First-principles data

In the lab, Zn0.40Cd0.60Te (alloy, F-43m) shows a band gap of 1.84 eV (film, 4.5 K, exciton photoluminescence plus binding energy).
Task: estimate the HSEsol result for Cd3Zn2Te5 [R3m, #160] (ε = +3% along [11-20], all other strain components zero).
Answer: computed smallest direct gap 1.466 eV, energy relative to the unstrained cell 6.204 meV/atom and uniaxial stress, positive in tension 2.066 GPa

Task: estimate the HSEsol result for ScInAl2N4 [P-4m2, #115] (biaxial ε∥ = +0.8%, (001) plane).
Answer: computed band gap 3.03 eV

Task: estimate the DFT (r2SCAN) result for TiNb10 [C2/m, #12].
Answer: elastic constant (C44) 31.7 GPa, elastic constant (C55) 41.7 GPa, elastic constant (C66) 39.1 GPa, elastic constant (C15) 10.1 GPa, elastic constant (C25) -20.5 GPa and elastic constant (C35) 8.7 GPa

Task: estimate the r²SCAN+rVV10 result for melt-quenched amorphous Hf0.59Al0.41O0.86N0.623 (remark: a learned potential made the glass).
Answer: Cahill-Pohl minimum thermal conductivity at 300 K 1.0 W/(m K), Cahill-Pohl minimum thermal conductivity at high temperature 1.2 W/(m K), longitudinal speed of sound 5.46 km/s and transverse speed of sound 2.92 km/s